Computed values

Nd3NaGeS7(11-20) surface (P63) (top layer Nd, then S) was studied in r2SCAN meta-GGA, where its outer atoms move out from slab middle (Nd) equals -0.32 Å.
PbSiO3 (P2/c) was studied in DFT-LDA, where its volume equals 14 Å³/atom. When it is measured, the volume is 14.93 Å³/atom (diffraction).
Within r2SCAN meta-GGA, migration of the Cl interstitial in boron arsenide (F-43m) (zinc-blende, +1 charge state) is found to have a migration barrier (in all three dimensions) of 1.65 eV.
The (100) surface of Fe3Co4Ga (P4/mmm) (ending in FeCo2Ga over Fe2Co2) was studied in r2SCAN meta-GGA, where its work function equals 4.6 eV.